DFT results

iridium triarsenide (IrAs3) in No. 204 was studied in r2SCAN+rVV10, where its calculated E_g (direct) equals 0.42 eV.
The (11-20) surface plane of RhPt3 in No. 166 (4.1-Å-thick slab) was studied in vdW-DF-cx (remark: doubtful: it includes the strain energy of another functional's geometry), where its surface energy per unit area equals 2.8 J m-2.
TlCaSbCl6 in P312 (on the lattice of CsCaSbCl6) was studied in PBEsol, where its conduction-band effective mass equals 1.34 mₑ.
Within r2SCAN+rVV10, Ti2InO in P63/mmc is found to have a magnetization M of 0.0 Bohr magnetons per atom.
In the lab, LaScO3 (Pnma) shows a band gap of 6.0 eV (onset of optical conductivity). orthorhombic lanthanum scandium oxide (at the r²SCAN equilibrium geometry) was studied in HISS, where its calculated E_g (direct) equals 6.78 eV.
Within r2SCAN + SOC, CdS6I2 in No. 12 is found to have a r2SCAN+SOC band gap of 2.02 eV.
Within r2SCAN+rVV10, BiSb3Te6 in No. 11 (remark: without LO-TO splitting) is found to have a top zone-centre optical mode of 170 1/cm.
Within r²SCAN, Ca2InVO6 in No. 14 is found to have a slope of E_g versus pressure of 11.2 meV/GPa, a calculated change in band gap per unit volumetric strain of -1.89 eV, a calculated volume deformation potential of the minimum direct band gap of -1.31 eV and a bulk modulus of elasticity of 169 GPa.
In the lab, MnFe2O4 (Fd-3m) shows a saturation moment per atom of 0.643 μB (spinel). spinel Mn ferrite was studied in r2SCAN+U, where its magnetization M equals 0.7 Bohr magnetons per atom.
Within r2SCAN+U, Ba2TbWO6 in C2/m is found to have a conduction-band effective mass of 0.83 mₑ.
Sr3Pd2As3 in No. 63 was studied in r²SCAN, where its D_calc equals 5.90 g/cm^3, its energy relative to competing phases equals 28 meV per atom, its cohesive energy (E_coh) equals 3.88 eV atom⁻¹ and its density of states at the Fermi energy equals 0.27 per eV per atom.
Within HSE06, Li4TcH5 in No. 87 is found to have a calculated E_g (direct) of 2.30 eV and a calculated SOC-corrected band gap of 2.05 eV.
Within r2SCAN+rVV10, Co2FeAl(111) on a MgO(100) substrate, coincidence cell 2 (remark: this method failed a lab check: work of separation) is found to have an ideal work of separation (W_sep) of 1.02 J m-2.
Within r2SCAN + SOC, Y2FeRuSi2 in No. 115 is found to have a m_orb(Ru) for M ∥ b of 0.003 μB and an orbital magnetic moment of ruthenium with spins along the a axis of 0.003 μB.
The (001) surface plane of Ca2FeCrO5 in No. 62 was studied in r2SCAN+U, where its surface energy per unit area equals 1.4 J m-2.
A self-localized hole in MgAl2Se4 in No. 166 was studied in r2SCAN+rVV10, where its polaron stabilization energy equals 0.06 eV, its energy level above the valence band maximum equals 0.54 eV and its energy cost of the lattice distortion equals 0.48 eV.